Simulation summary

## Na6(PO4)2·H2O in C2/c
r2SCAN+rVV10 results
shear modulus of elasticity: 32 GPa
Young's modulus of elasticity: 80 GPa

## orthorhombic Ba2PdO3 in #71
r²SCAN results
shear modulus of elasticity: 47.1 GPa
Young's modulus of elasticity: 122 GPa
Poisson's ratio: 0.29
density ρ: 6.78 g/cm^3
bulk modulus (K): 94.9 GPa
universal elastic anisotropy index: 0.56

## cubic Ba2ErRuO6 in #225
r²SCAN results
shear modulus of elasticity: 89.6 GPa
Young's modulus of elasticity: 225 GPa
Poisson's ratio: 0.26
density ρ: 7.39 g/cm^3
bulk modulus (K): 154 GPa
universal elastic anisotropy index: 0.27

## monoclinic ZrTiS6 in #6
r2SCAN+rVV10 results
shear modulus of elasticity: 26.4 GPa
Young's modulus of elasticity: 65.8 GPa
Poisson's ratio: 0.25
density ρ: 3.48 g/cm^3
bulk modulus (K): 38.3 GPa
universal elastic anisotropy index: 2.5

## breithauptite (nickel monoantimonide) in #194
r²SCAN results
shear modulus of elasticity: 59 GPa
Young's modulus of elasticity: 153 GPa

## orthorhombic YAgGa in #44
r²SCAN results
shear modulus of elasticity: 47.6 GPa
Young's modulus of elasticity: 120 GPa
Poisson's ratio: 0.26
density ρ: 7.06 g/cm^3
bulk modulus (K): 83.2 GPa
universal elastic anisotropy index: 0.13

## MnPd2F8 in C2/c
r2SCAN+U results
shear modulus of elasticity: 14.2 GPa
Young's modulus of elasticity: 36.9 GPa
Poisson's ratio: 0.29
density ρ: 4.57 g/cm^3
bulk modulus (K): 18.2 GPa
universal elastic anisotropy index: 5.8

## C4H4BrCsN2O3 in P21/c
r2SCAN+rVV10 results
shear modulus of elasticity: 8.1 GPa
Young's modulus of elasticity: 20.7 GPa
Poisson's ratio: 0.27
density ρ: 2.76 g/cm^3
bulk modulus (K): 13.2 GPa
universal elastic anisotropy index: 1.2

## Zr2MoNi in P4/mmm
r²SCAN results
shear modulus of elasticity: 43.4 GPa
Young's modulus of elasticity: 118 GPa
Poisson's ratio: 0.37
density ρ: 8.01 g/cm^3
bulk modulus (K): 146 GPa
universal elastic anisotropy index: 0.58

## YCuZnAs2 in P3m1
r²SCAN results
shear modulus of elasticity: 35.6 GPa
Young's modulus of elasticity: 94.0 GPa
Poisson's ratio: 0.32
density ρ: 6.27 g/cm^3
bulk modulus (K): 86.7 GPa
universal elastic anisotropy index: 2.4

## tetragonal aluminium arsenate (AlAsO4) in #82
r²SCAN results
shear modulus of elasticity: 19.2 GPa
Young's modulus of elasticity: 45.0 GPa
Poisson's ratio: 0.17
density ρ: 2.82 g/cm^3
bulk modulus (K): 22.1 GPa
universal elastic anisotropy index: 0.82
measured: AlAsO4 (low-quartz type, P3121): bulk modulus = 36 GPa (single crystal, single-crystal X-ray diffraction in diamond-anvil cell); AlAsO4 (trigonal, P3121): density = 3.25 g/cm³ (298 K)

## Sr2LuIrO6 in P21/c
r²SCAN results
shear modulus of elasticity: 66.0 GPa
Young's modulus of elasticity: 174 GPa
Poisson's ratio: 0.32
density ρ: 7.92 g/cm^3
bulk modulus (K): 158 GPa
universal elastic anisotropy index: 0.25

## orthorhombic La5IrGa2 in #55
r²SCAN results
shear modulus of elasticity: 17.5 GPa
Young's modulus of elasticity: 46.8 GPa
Poisson's ratio: 0.34
density ρ: 7.16 g/cm^3
bulk modulus (K): 46.0 GPa
universal elastic anisotropy index: 0.93

## monoclinic Mg2Pt2Ge in #15
r²SCAN results
shear modulus of elasticity: 35.7 GPa
Young's modulus of elasticity: 95.5 GPa
Poisson's ratio: 0.34
density ρ: 9.73 g/cm^3
bulk modulus (K): 91.6 GPa
universal elastic anisotropy index: 1.4

## orthorhombic Ni2CrSe4 in #74
r²SCAN results
shear modulus of elasticity: 32.6 GPa
Young's modulus of elasticity: 85.3 GPa
Poisson's ratio: 0.31
density ρ: 6.15 g/cm^3
bulk modulus (K): 73.4 GPa
universal elastic anisotropy index: 0.07

## tetragonal Sc2WNi9 in #123
r²SCAN results
shear modulus of elasticity: 92.1 GPa
Young's modulus of elasticity: 238 GPa
Poisson's ratio: 0.29
density ρ: 9.17 g/cm^3
bulk modulus (K): 189 GPa
universal elastic anisotropy index: 0.30

## triclinic Ba5Mo2N7 in #2
r²SCAN results
shear modulus of elasticity: 27.2 GPa
Young's modulus of elasticity: 71.2 GPa
Poisson's ratio: 0.31
density ρ: 5.68 g/cm^3
bulk modulus (K): 60.2 GPa
universal elastic anisotropy index: 0.33

## cubic LaMgAuIn in #216
r²SCAN results
shear modulus of elasticity: 13.5 GPa
Young's modulus of elasticity: 37.8 GPa
Poisson's ratio: 0.40
density ρ: 8.03 g/cm^3
bulk modulus (K): 64.1 GPa
universal elastic anisotropy index: 0.02

## Pd6Zn2Si in P-62m
r²SCAN results
shear modulus of elasticity: 32.3 GPa
Young's modulus of elasticity: 90.8 GPa
Poisson's ratio: 0.41
density ρ: 10.3 g/cm^3
bulk modulus (K): 159 GPa
universal elastic anisotropy index: 2.0

## monoclinic CrSb2O6 in #15
r2SCAN+U results
shear modulus of elasticity: 97 GPa
Young's modulus of elasticity: 248 GPa

## trigonal HfH2S in #164
r2SCAN+rVV10 results
shear modulus of elasticity: 33 GPa
Young's modulus of elasticity: 83 GPa

## monoclinic Ba6S5F in #12
r2SCAN+rVV10 results
shear modulus of elasticity: 24.2 GPa
Young's modulus of elasticity: 61.4 GPa
Poisson's ratio: 0.27
density ρ: 4.51 g/cm^3
bulk modulus (K): 43.8 GPa
universal elastic anisotropy index: 0.98

## triclinic Ca2Ru7O18 in #2
r²SCAN results
shear modulus of elasticity: 57.3 GPa
Young's modulus of elasticity: 149 GPa
Poisson's ratio: 0.30
density ρ: 5.75 g/cm^3
bulk modulus (K): 123 GPa
universal elastic anisotropy index: 1.6

## orthorhombic Cs2Tl2PtSn2Te9 in #69
r2SCAN+rVV10 results
shear modulus of elasticity: 13 GPa
Young's modulus of elasticity: 34 GPa